First-principles data

Calculations on HfTa2C3 [Immm] with HSE06 yield a theoretical band gap of 0.0 eV.
In experiments on ZnSiAs2 (I-42d), the band gap is 1.7 eV. Calculations on ZnSiAs2 [P-4m2] with G0W0 with spin-orbit coupling yield a theoretical band gap of 0.9 eV.
Calculations on CaNi3(CO3)4 [R32] with HSE06 yield a theoretical band gap of 5.1 eV.
With HSE06, we obtain for AlSb7O19 [C2] a theoretical band gap of 2.6 eV.
With HSE06, we obtain for Tl3Mg2US6 [C2/m] a theoretical band gap of 2.1 eV.
With HSE06, we obtain for SrRhRuO6 [P312] a theoretical band gap of 1.1 eV.
Calculations on YAsTe [Pnma] with r2SCAN+rVV10 yield a theoretical band gap of 0.0 eV.
In experiments on SrMnO3 (4H hexagonal perovskite, P63/mmc), the band gap is 2.5 eV (film, UV-Vis transmission). Calculations on SrMnO3 (strontium manganese trioxide) [Pm-3m] with HSE06 yield a theoretical band gap of 1.9 eV.
With PBEsol, we obtain for CuZn3Te4 [P-43m] (+2% (110) biaxial strain) a theoretical band gap of 0.0 eV.
With r2SCAN+rVV10, we obtain for C14H10F4N2O4 [P-1] a theoretical band gap of 3.0 eV.
Calculations on Ag2TiGaO4 [C2/m] with PBEsol+DMFT yield a theoretical band gap of 0.0 eV.
With HSE06, we obtain for RbMnP [P4/nmm] (remark: doubtful: this method may have relaxed the cell to another structure than the given one) a theoretical band gap of 0.0 eV.
Calculations on TlFeO(CO3) [P6_3/m] with r2SCAN+U yield a theoretical band gap of 2.0 eV.
In experiments on unstrained InGaZnO4 (phase not stated), the band gap is 3.4 eV. Calculations on InGaZnO4 (indium gallium zinc oxide) [R3m] ((11-20)-plane biaxial strain: +3%, cell clamped out of plane) with DSH yield a theoretical band gap of 3.6 eV.
With r²SCAN, we obtain for Cu2P3O10 [P21/m] a theoretical band gap of 0.0 eV.
Calculations on BiMn2O2(PO4) [Pnma] with HSE06 yield a theoretical band gap of 3.3 eV.